First-principles data

HfZrC in R3m, rhombohedral was studied in vdW-DF-cx, where its density of states within about 0.2 eV of the Fermi energy equals 0.495 states/eV per atom, its avg. Fermi velocity v<sub>F</sub> equals 3.954 10⁵ m/s, its direction-averaged Drude plasma frequency equals 3.948 eV, its ħω_p,ab equals 4.210 eV, its c-axis Drude plasma frequency equals 3.364 eV and its bulk resistivity × MFP, directional mean equals 14.65 10⁻¹⁶ Ω m². In experiments on unstrained ScAuGe (P63mc), the volume is 18.34 Å³/atom (diffraction). ScAuGe in P6<sub>3</sub>mc, hexagonal ((0001) biaxial strain, ε = -0.5%) was studied in DFT (PBEsol), where its volume per atom equals 18.1 Å³/atom.